Task: estimate the r²SCAN result for La5Pd2In19 [P4/mmm].
Answer: formation energy per atom -0.58 eV per atom

Task: estimate the r²SCAN result for Fe2AlSi [Pm-3m].
Answer: formation energy per atom -0.25 eV per atom

Q: What does BEEF-vdW give for MoNi2Al [P4/mmm]?
A: The formation energy per atom is -0.32 eV per atom.

Task: estimate the rev-vdW-DF2 result for WMoSe4 [Amm2].
Answer: formation energy per atom -0.62 eV per atom

Task: estimate the r²SCAN result for Ca2Co4Ge3P [P4mm].
Answer: formation energy per atom -0.52 eV per atom

Measurements on KTaO3 (Pm-3m) find a formation enthalpy of -1408 kJ/mol (perovskite, powder, calorimetry).
Task: estimate the r²SCAN result for perovskite KTaO3.
Answer: formation energy per atom -2.93 eV per atom

Measurements on Os2Si3 (Pbcn) find a formation enthalpy of -49.5 kcal/mol, or -0.429 eV/atom (298 K).
Q: What does BLYP give for Os2Si3 [Pbcn]?
A: The formation energy per atom is -0.25 eV per atom.

Q: What does r²SCAN give for Sc8RuIr2 [C2/m]?
A: The formation energy per atom is -0.61 eV per atom.

Q: What does HSE06 give for InAlGa2As4 [Amm2]?
A: The formation energy per atom is -0.45 eV per atom.

Task: estimate the r²SCAN result for CaMgGeO4 olivine.
Answer: formation energy per atom -2.69 eV per atom

Task: estimate the rVV10 result for Sn2TiTe6 [P-3m1].
Answer: formation energy per atom -0.24 eV per atom

Task: estimate the r²SCAN+U result for ZnInVF6 [C2].
Answer: formation energy per atom -2.66 eV per atom